First-principles data

CaO2 (calcium dioxide) (C2/c, no. 15) by HSE → calculated direct gap E_g^dir 5.84 eV
BaFeNi3O8 (C2/m, no. 12) by HSE → calculated direct gap E_g^dir 2.31 eV
CoInO6Te (P312, no. 149) by r2SCAN+U → calculated direct gap E_g^dir 2.73 eV, calculated E_g (with SOC) 2.28 eV, calculated smallest direct gap including spin–orbit coupling (SOC) 2.73 eV
F8NiSb2 (C2/c, no. 15) by r2SCAN+U → calculated direct gap E_g^dir 4.81 eV, calculated E_g (with SOC) 4.74 eV
stannite CZSiS by r²SCAN → calculated direct gap E_g^dir 1.65 eV [experiment: Cu2ZnSiS4 (wurtz-stannite, Pmn21): smallest direct gap 3.48 eV (single crystal, E parallel to c, extrapolated to 0 K, piezoreflectance)]
Sc2Be6C4O (R-3m) by r²SCAN → calculated direct gap E_g^dir 1.82 eV
Ca3CdSe4 (P4/mmm, no. 123) by HSE → calculated direct gap E_g^dir 2.09 eV, calculated E_g (with SOC) 1.85 eV
B2CsNbO6 (Pmn2_1, no. 31), at the r2SCAN geometry by G0W0 from HSE06 → calculated direct gap E_g^dir 6.54 eV
Eu6O12Po (R-3, no. 148) by HSE → calculated direct gap E_g^dir 2.25 eV
Ba3P2S8 (P21/c) by HSE → calculated direct gap E_g^dir 3.22 eV, calculated E_g (with SOC) 3.22 eV
Sr2Cu(SeO3)2Cl2 (P21/c) by HSE → calculated direct gap E_g^dir 3.70 eV
C24H28LiN8S4Sm (I-4) by HSE (remark: 4f levels left out) → calculated direct gap E_g^dir 3.34 eV
Gd4Si3S12 (P21/c) by HSE → calculated direct gap E_g^dir 3.32 eV
CuGa2O(SeO3)3 (Pmna) by HSE → calculated direct gap E_g^dir 3.41 eV
C2H2KN9 (P2_1/c, no. 14) by HSE → calculated direct gap E_g^dir 4.90 eV, calculated E_g (with SOC) 4.87 eV
Cl3HgTl (Pnma, no. 62), at the r2SCAN+rVV10 geometry by DD-r2SCANH with spin-orbit coupling → calculated direct gap E_g^dir 4.27 eV [experiment: band gap 2.74 eV (single crystal, 292 K, optical absorption edge)]
KMn2O4 (P-1) by r2SCAN+U → calculated direct gap E_g^dir 0.98 eV
MnO4Pd (P2_1/c, no. 14) by HSE → calculated direct gap E_g^dir 1.52 eV, calculated E_g (with SOC) 1.52 eV
AsMg2N3 (Cmc2_1, no. 36) by HSE → calculated direct gap E_g^dir 4.22 eV
AlCa2O6V (P2_1/c, no. 14) by HSE → calculated direct gap E_g^dir 3.03 eV
Cu2VTe2 (P-3m1) by HSE06+D3 → calculated direct gap E_g^dir 2.11 eV, mass density 7.30 g/cm3, E_hull (compound itself excluded from the hull) 85 meV/atom
InNa5Se4 (Pbca, no. 61) by HSE → calculated direct gap E_g^dir 2.81 eV
Al3ClK4O12Si3 (P-43n, no. 218) by r²SCAN → calculated direct gap E_g^dir 5.20 eV
B4FKO6 (Cc, no. 9) by HSE → calculated direct gap E_g^dir 7.97 eV, calculated E_g (with SOC) 7.97 eV
AcK2LaTe4 (P2/m, no. 10) by r2SCAN+rVV10 → calculated direct gap E_g^dir 2.03 eV, calculated E_g (with SOC) 1.74 eV
Cs2Ce2SnS6 (C2/m) by HSE → calculated direct gap E_g^dir 1.21 eV, calculated E_g (with SOC) 1.08 eV, calculated smallest direct gap including spin–orbit coupling (SOC) 1.09 eV
zircon-type erbium vanadate by HSE (remark: 4f levels left out) → calculated direct gap E_g^dir 4.58 eV
Cs2PaBr5F (I4mm) by HSE → calculated direct gap E_g^dir 3.32 eV
MnP2O7 (P-1) by HSE → calculated direct gap E_g^dir 3.25 eV
Ba4SiTeI2 (P2/m) by HSE → calculated direct gap E_g^dir 0.33 eV, calculated E_g (with SOC) 0.33 eV, calculated smallest direct gap including spin–orbit coupling (SOC) 0.33 eV
AsRhSe (Pca2_1, no. 29) by HSE → calculated direct gap E_g^dir 2.01 eV, calculated E_g (with SOC) 1.43 eV
C16H10BrNO4 (P-1) by HSE → calculated direct gap E_g^dir 2.74 eV, calculated E_g (with SOC) 2.73 eV